In the lab, VSi2 (P6422) shows a C11 of 357.8 GPa (experimental value quoted from Chu et al. 1996), a C12 of 50.6 GPa (experimental value quoted from Chu et al. 1996), a C13 of 68.1 GPa (experimental value quoted from Chu et al. 1996), a C33 of 422.3 GPa (experimental value quoted from Chu et al. 1996) and a C44 of 135.7 GPa (experimental value quoted from Chu et al. 1996). DFT (r2SCAN) predicts that hexagonal vanadium disilicide has an elastic constant (C11) of 403 GPa, an elastic constant (C12) of 57.3 GPa, an elastic constant (C13) of 78.2 GPa, an elastic constant (C33) of 466 GPa and an elastic constant (C44) of 146 GPa.